{"compound": "lanthanum indate (LaInO₃)", "space_group": "R3̄c, rhombohedral", "method": "r²SCAN", "formation enthalpy [eV per atom]": -2.76}
{"compound": "yttrium platinum germanide (YPt₂Ge)", "space_group": "Cmcm, orthorhombic", "method": "r²SCAN", "formation enthalpy [eV per atom]": -1.09}
{"compound": "hafnium manganese silicide (Hf₂MnSi₂)", "space_group": "P4/mbm, tetragonal", "method": "r²SCAN", "formation enthalpy [eV per atom]": -0.72}
{"compound": "Al₂NP", "space_group": "P3m1, trigonal", "method": "PET-OMat-S (machine-learned potential)", "formation enthalpy [eV per atom]": -0.71}
{"compound": "intermetallic Hf₂MoCo", "space_group": "P4/mmm, tetragonal", "method": "r²SCAN", "formation enthalpy [eV per atom]": -0.18}
{"compound": "SrRu₂GeAs", "space_group": "I4mm, tetragonal", "method": "r²SCAN", "formation enthalpy [eV per atom]": -0.67}
{"compound": "Nb2AlC MAX phase", "space_group": "P63/mmc", "method": "r²SCAN", "formation enthalpy [eV per atom]": -0.60}
{"compound": "Cs2NiTe2", "space_group": "C2/m", "method": "GGA-PBEsol", "formation enthalpy [eV per atom]": -0.67}
{"compound": "Sm₂Cu(SO₄)₂(TeO₃)₂", "space_group": "P1̄, triclinic", "method": "r²SCAN", "formation enthalpy [eV per atom]": -1.98}
{"compound": "L12 TaRh₃", "method": "OFR2", "formation enthalpy [eV per atom]": -0.61}
{"compound": "intermetallic Ni₃PtAl₄", "space_group": "Pmmm, orthorhombic", "method": "RPA@r2SCAN", "formation enthalpy [eV per atom]": -0.69}
{"compound": "rubidium plutonium oxide (Rb₄PuO₅)", "space_group": "I4, tetragonal", "method": "r2SCAN+U", "formation enthalpy [eV per atom]": -2.11}
{"compound": "C₉H₁₂BIO₅", "space_group": "P1̄, triclinic", "method": "r2SCAN+rVV10", "formation enthalpy [eV per atom]": -0.43}
{"compound": "Na₂UO₂Cl₄", "space_group": "C2/m, monoclinic", "method": "r2SCAN+rVV10", "formation enthalpy [eV per atom]": -2.37}
{"compound": "lanthanum iridium gold telluride (La₈Ir₃AuTe₄)", "space_group": "R3̄m, rhombohedral", "method": "r2SCAN+rVV10", "formation enthalpy [eV per atom]": -1.30}
{"compound": "hafnium antimonide (HfSb)", "space_group": "P2₁3, cubic", "method": "r²SCAN", "formation enthalpy [eV per atom]": -0.61}
{"compound": "tantalum hafnium tin selenide (Ta₂HfSnSe₈)", "space_group": "C2/m, monoclinic", "method": "r2SCAN+D3(BJ)", "formation enthalpy [eV per atom]": -0.91}
{"compound": "CaTiGeO₅", "space_group": "C2/c, monoclinic", "method": "r²SCAN", "formation enthalpy [eV per atom]": -2.86}
{"compound": "intermetallic VCo₂Ga", "space_group": "Pm3̄m, cubic", "method": "PET-OMat-S (machine-learned potential)", "formation enthalpy [eV per atom]": -0.26, "observed": "VCo2Ga (Fm-3m): formation enthalpy -113.6 kJ/mol, or -0.2943 eV/atom (powder, 298 K, high-temperature direct synthesis calorimetry)"}
{"compound": "lithium lanthanum arsenide (Li₃LaAs₂)", "space_group": "P3̄m1, trigonal", "method": "r²SCAN", "formation enthalpy [eV per atom]": -1.18}
{"compound": "cobalt telluride (Co₂Te)", "space_group": "Cmcm, orthorhombic", "method": "r2SCAN+rVV10", "formation enthalpy [eV per atom]": 0.04}
{"compound": "cubic potassium hexabromoiridate(IV)", "method": "AM05", "formation enthalpy [eV per atom]": -0.96}
{"compound": "copper nickel telluride (CuNi₂Te₃)", "space_group": "P2₁/m, monoclinic", "method": "r2SCAN+rVV10", "formation enthalpy [eV per atom]": -0.12}
{"compound": "intermetallic CaHfIrAl", "space_group": "F4̄3m, cubic", "method": "SCAN", "formation enthalpy [eV per atom]": -0.56}
{"compound": "barium bismuth copper fluoride (BaBiCuF₇)", "space_group": "P1, triclinic", "method": "r²SCAN", "formation enthalpy [eV per atom]": -2.86}
{"compound": "Ag4CuSi", "space_group": "P4/mmm", "method": "AM05", "formation enthalpy [eV per atom]": 0.27}
{"compound": "rubidium magnesium uranium telluride (RbMgUTe₃)", "space_group": "P2₁/m, monoclinic", "method": "r2SCAN+rVV10", "formation enthalpy [eV per atom]": -1.14}
{"compound": "Cd3Hg2Te5", "space_group": "I-4m2", "method": "PET-OMAD-S (machine-learned potential)", "formation enthalpy [eV per atom]": -0.28}
{"compound": "KLu3F10", "space_group": "P63mc", "method": "r²SCAN", "formation enthalpy [eV per atom]": -4.24}
{"compound": "Ac₃Sb₂N", "space_group": "Pnma, orthorhombic", "method": "r2SCAN+rVV10", "formation enthalpy [eV per atom]": -1.47}
{"compound": "intermetallic Ti₃RePd₂", "space_group": "P4/mmm, tetragonal", "method": "GGA-PBEsol", "formation enthalpy [eV per atom]": -0.53}
{"compound": "VNi2Al3", "space_group": "P4/mmm", "method": "optB86b-vdW", "remark": "doubtful: it includes the strain energy of another functional's geometry", "formation enthalpy [eV per atom]": -0.51}